First-principles data

Task: estimate the HSE06 result for Gd2NH3 (space group I-42d).
Answer: calculated VBM–CBM gap 2.24 eV

Task: estimate the r2SCAN result for ZrCu4Zn (space group No. 216).
Answer: calculated VBM–CBM gap 0.00 eV

Q: What does HSE06 give for InGa2AlP4 (space group No. 38)?
A: The calculated VBM–CBM gap is 1.90 eV.

Q: What does rev-vdW-DF2 give for PrLuSe3 (space group No. 63) (remark: 4f levels left out)?
A: The calculated VBM–CBM gap is 0.39 eV.
In the lab, it shows an optical gap of 1.56 eV (at an unstated temperature, by diffuse reflectance).

Q: What does DD-RSH-CAM give for Ca2BiNbO6 (space group No. 12)?
A: The calculated VBM–CBM gap is 3.51 eV.

Q: What does B3LYP give for AgCuAl2Se4 (space group No. 25)?
A: The calculated VBM–CBM gap is 2.16 eV.

Task: estimate the r2SCAN+U result for ScGeMoO6 (space group P42nm).
Answer: calculated VBM–CBM gap 2.06 eV

Q: What does HSE06 give for CmTeI (space group Pmmn)?
A: The calculated VBM–CBM gap is 2.28 eV.

Task: estimate the HSE06 result for Sr2MnSbSe5 (space group No. 36).
Answer: calculated VBM–CBM gap 0.00 eV

Task: estimate the r2SCAN+rVV10 result for InGaAs2 (space group I-42d).
Answer: calculated VBM–CBM gap 0.51 eV
When Ga0.5In0.5As (alloy) is measured, the band gap is 0.8 eV (polycrystal, 100 K, direct, n = 5e16 to 2.5e18 cm-3, photoconductivity).

Q: What does r2SCAN+rVV10 give for a free-standing 2D crystal of alpha-stannous selenide (2 layers)?
A: The calculated VBM–CBM gap is 1.15 eV.
When SnSe (alpha phase monolayer, staggered black-phosphorus type, Pnma) is measured, the band gap is 2.12 eV (monolayer, film, 4.2 K, scanning tunneling spectroscopy).

Task: estimate the HSE06 result for SiGe (space group No. 164) (+1.5% biaxial strain in the (0001) plane).
Answer: calculated VBM–CBM gap 0.58 eV
In experiments on Si0.5Ge0.5 (alloy, amorphous), the optical gap is 1.43 eV (film, hydrogenated a-Si,Ge:H, about 50 at.% Ge, magnetron sputtered, Tauc plot).

Task: estimate the HSE06 result for LaPuN2I (space group No. 11).
Answer: calculated VBM–CBM gap 1.97 eV

Q: What does r2SCAN+rVV10 give for Ba2ThMg2Bi4 (space group No. 12)?
A: The calculated VBM–CBM gap is 0.21 eV.

Task: estimate the r2SCAN+rVV10 result for Ti2(CN2)N2 (space group No. 164).
Answer: calculated VBM–CBM gap 1.44 eV

Task: estimate the HSE06 result for AgHgPSe4 (space group No. 7).
Answer: calculated VBM–CBM gap 1.81 eV

Task: estimate the r2SCAN result for Nb6VNi (space group No. 139).
Answer: calculated VBM–CBM gap 0.00 eV

Q: What does HSE06 give for C9H25NOPbSi2 (space group No. 2)?
A: The calculated VBM–CBM gap is 4.40 eV.

Task: estimate the HSE06 result for BiHf7Si7BO32 (space group No. 111).
Answer: calculated VBM–CBM gap 2.77 eV

Task: estimate the HSE06 result for Cs7Fe2O8 (space group No. 14).
Answer: calculated VBM–CBM gap 1.56 eV

Task: estimate the rev-vdW-DF2 result for CCl2F3I (space group Cmce) (-2.4% uniaxial strain along [001]).
Answer: calculated VBM–CBM gap 2.11 eV

Q: What does r2SCAN give for BaNb4O5F (space group P4/mmm)?
A: The calculated VBM–CBM gap is 0.00 eV.

Q: What does HSE06 give for CsSmCdS3 (space group No. 63) (remark: 4f levels left out)?
A: The calculated VBM–CBM gap is 3.67 eV.

Task: estimate the HSE06 result for LuC2 (lutetium dicarbide) (space group No. 15).
Answer: calculated VBM–CBM gap 0.00 eV
Experiment gives LuC2 (I4/mmm) a band gap of 0 eV (a metal, no gap).